First-principles data

GaO$_{4}$V (space group Pnc2, No. 30); r²SCAN (remark: signs depend on the cell's orientation); electrons' part of the Pockels coefficient (r42) 1.94 pm/V; electrons' part of the Pockels coefficient (r33) 3.22 pm/V; electrons' part of the Pockels coefficient (r51) 1.34 pm/V; electrons' part of the Pockels coefficient (r23) 1.54 pm/V; electrons' part of the Pockels coefficient (r13) 1.15 pm/V
LaMoN$_{3}$ (space group Pm, No. 6); r²SCAN; electron mass (along b) 0.28 m_e; electron mass (at 4° from [101]) 0.43 m_e; electron mass (at 6° from [10−1]) 1.6 m_e
SnSr$_{2}$Zn$_{3}$ (space group Fmmm, No. 69); r²SCAN; reflectance (450 nm) 32 %; reflectance (550 nm) 59 %; reflectance (633 nm) 66 %; reflectance (650 nm) 66 %
InO$_{6}$Sc$_{3}$ (space group Cm, No. 8); LDA; theoretical smallest direct gap 3.564 eV
MoO$_{12}$P$_{2}$Zr$_{2}$ (space group Pbcn, No. 60); r²SCAN; mean phonon frequency (Zr) 230 cm-1; mean phonon frequency (Mo) 310 cm-1; mean phonon frequency (P) 655 cm-1; mean phonon frequency (O) 474 cm-1
amorphous Zr$_{17.7}$Si$_{15.7}$O$_{66.7}$; r²SCAN+rVV10 (remark: a learned potential made the glass); Cahill-Pohl minimum thermal conductivity at 300 K 0.98 W/(m K); Cahill-Pohl minimum thermal conductivity at high temperature 1.1 W/(m K); longitudinal speed of sound 5.32 km/s; transverse speed of sound 2.98 km/s
Al$_{5}$NiRh$_{6}$ (space group Cmmm, No. 65); r²SCAN; states at the Fermi level per eV per atom of its element (Ni 3d) 0.72; states at the Fermi level per eV per atom of its element (Rh 4d) 0.27; states at the Fermi level per eV per atom of its element (Al 3p) 0.061
C$_{18}$H$_{15}$Cl$_{6}$NO$_{5}$ (space group P1, No. 1); r²SCAN+rVV10; mean electron effective mass 6.00 m_e
Br$_{4}$Cs$_{2}$I$_{2}$Mn (space group I4/mmm, No. 139); r²SCAN+U+rVV10; effective density of valence states at 300 K 1.2e+20 per cm³; distance to the next valence band of its spin 0.00 eV; distance to the valence top of the other spin 0.02 eV
Mn(HSO$_{4}$)$_{2}$·H$_{2}$O (space group P2$_{1}$/c, No. 14); r²SCAN+U+rVV10; electron mass within layers 0.52 m_e; electron density of states mass 0.52 m_e; effective density of conduction states at 300 K 9.4e+18 per cm³; distance to the next conduction band of its spin 0.43 eV; hole mass 8.3 m_e; hole mass within layers 5.5 m_e
C$_{20}$H$_{56}$Br (space group C2, No. 5); r²SCAN+rVV10; theoretical band gap 0.00 eV
BaBe2(BO3)2 (space group Fddd); HSE06; electronic permittivity 2.76; refractive index 1.66; birefringence 0.075; reflectance below the gap 0.062; electronic polarisability 10.6 Å³ per formula unit
amorphous GeTeSe (atomic ratio Ge:Te:Se = 23:40:37); r²SCAN+rVV10 (remark: a learned potential made the glass; its conductivities tend to be high); Cahill-Pohl minimum thermal conductivity at 300 K 0.23 W/(m K); Cahill-Pohl minimum thermal conductivity at high temperature 0.23 W/(m K); longitudinal speed of sound 2.11 km/s; transverse speed of sound 1.12 km/s
Hg$_{4}$PbTe$_{5}$ (space group Imm2, No. 44); r²SCAN (remark: without LO-TO splitting); highest zone-center phonon frequency 133 cm-1
Sc4Co5Al (space group P4/mmm); r²SCAN; nearest neighbours (Co–Al) 2.56 Å; nearest neighbours (Sc–Co) 2.69 Å
C12H8S4 (space group P-1); r²SCAN+rVV10; highest phonon frequency 3183 cm-1; mean phonon frequency 1015 cm-1; Debye temperature of the mean phonon frequency 1946 K; widest phonon gap 1561 cm-1; zero point energy 188.7 meV/atom; isochoric specific heat at 298 K 0.883 J/(g K)
YTaBi2O8 (space group Cmm2); PBEsol (remark: doubtful: the cells may differ in a second way, such as a distortion that only some of them made, so their differences needn't come from the stated change); energy relative to the Cmmm order -11.77 meV/atom
AuGa$_{2}$Te$_{4}$ (space group P$\bar{4}$2m, No. 111); r²SCAN+rVV10; interband ε2 (0.5 eV) 9.5; interband ε2 (0.75 eV) 4.3; interband ε2 (1 eV) 2.8; interband ε2 (1.25 eV) 2.7; interband ε2 (1.5 eV) 2.5; interband ε2 (2 eV) 3.8
TiAl(101)/corundum-structured Al$_{2}$O$_{3}$(01$\bar{1}$2); r²SCAN+rVV10 (remark: this method failed a lab check: a work of adhesion's change between two substrates); work of separation 1.66 J/m²; work of adhesion (at most twice the metal's surface energy) 1.66 J/m²; contact angle 101 degrees
AgAl$_{2}$V (space group P4/mmm, No. 123); PBEsol; lowest optical phonon at the zone centre (negative if imaginary) 82.80 cm⁻¹
Co$_{2}$FeIr (space group P4/mmm, No. 123); r²SCAN + SOC; spin magnetisation 1.87 T
huntite-type B$_{4}$Fe$_{3}$GdO$_{12}$; PBE+U; lattice constant a 9.655 Å; lattice constant c 7.712 Å; vs measured: a = 9.52, c = 7.544 Å (trigonal huntite type, single crystal, 293 K, hexagonal setting, single-crystal X-ray diffraction)
AgInS$_{4}$Sb (space group Imma, No. 74); r²SCAN (remark: metallic, and in good metals electrons carry most of the heat); bulk over shear modulus 3.73; longitudinal sound speed 4.34 km/s; transverse sound speed 1.93 km/s; mean sound speed 2.18 km/s; Debye temperature 227 K; minimum lattice thermal conductivity 0.56 W/(m K)
AlLaPt (space group Pbcm, No. 57); r²SCAN; states at Fermi level with spin-orbit coupling 0.60 per eV per atom; cohesive energy with spin-orbit coupling 5.26 eV/atom
BaLa$_{2}$O$_{6}$Sn (space group P4/mmm, No. 123); LDA (remark: doubtful: it includes the strain energy of another functional's geometry); formation energy -2.22 eV/atom
CoFe$_{3}$In$_{3}$O$_{12}$Sn (space group R3, No. 146); r²SCAN+U; theoretical band gap 2.02 eV
Pt$_{2}$Rh (space group P$\bar{3}$m1, No. 164); r²SCAN+D3 (remark: the magnetic order is undecided); largest atomic moment 1.03 μB; magnetisation 0.00 T; size of the spin polarisation at Fermi level 0.00 %; lead of parallel spins over the best other order -4 meV per magnetic atom
F-43m GaAs(111)B on F-43m GaP(111)A, fit 4; r²SCAN+rVV10 with dielectric-dependent hybrid r²SCAN band edges (remark: not checked against measurements); valence offset (film less substrate) 0.59 eV
Ir$_{3}$Mg$_{2}$Sn (space group Cmmm, No. 65); r²SCAN; volume 15.4 Å³/atom
Pb3Ge5Br16 (space group Cm); r²SCAN+rVV10; energy above hull 38 meV/atom; cohesive energy 2.93 eV/atom; density 4.76 g/cm³; formation energy with spin-orbit coupling -0.673 eV/atom
GeNaNbO$_{5}$ (space group P2$_{1}$/c, No. 14), at 300 K; r²SCAN; lattice thermal conductivity 2.2 W/(m K); isotopically pure lattice thermal conductivity 2.2 W/(m K); lattice thermal conductivity in 100 nm grains 1.9 W/(m K); lattice thermal diffusivity 0.90 mm²/s; isochoric heat capacity 2.42 MJ/(m³ K); heat capacity weighted anharmonic linewidth percent of frequency 3.4
SSeSn$_{2}$, 2D slab, +2.25% biaxial strain in its plane; PBEsol; mean electron effective mass 0.17 m_e